Values from experiment

[measured] La3Al2I2 (C2/m, 28 atoms per cell, diffraction): cell volume = 897 Å³
[measured] CsLiTiF6 (Pbcn, 72 atoms per cell, 295 K, diffraction): cell volume = 1130 Å³
[measured] K3DySi2O7 (P63/mcm, Z = 6, diffraction): cell volume = 1210 Å³
[measured] Cs2ZrCl6 (J1_1 (K2PtCl6 type), Fm-3m, 36 atoms per cell): cell volume = 1130 Å³
[measured] LaB6 (cubic hexaboride, Pm-3m, Z = 1, 10 K, neutron powder diffraction): cell volume = 72 Å³
[measured] Rb3Sb (P63/mmc, 8 atoms per cell, powder, X-ray diffraction): cell volume = 382 Å³
[measured] KP (P212121, Z = 8, diffraction): cell volume = 441 Å³
[measured] Sc2Pd (Ti2Ni type, Fd-3m, Z = 32): cell volume = 1920 Å³
[measured] Cs2NaVO4 (P21/m, 16 atoms per cell, diffraction): cell volume = 322 Å³
[measured] Os(NO)(NH3)4Cl3 (I4mm, Z = 2): cell volume = 461 Å³
[measured] EuIr2Si2 (I4/mmm, Z = 2, 10 K, synchrotron powder diffraction): cell volume = 166 Å³
[measured] C2H5O4N8 (P-1, 38 atoms per cell, 173 K, diffraction): cell volume = 366 Å³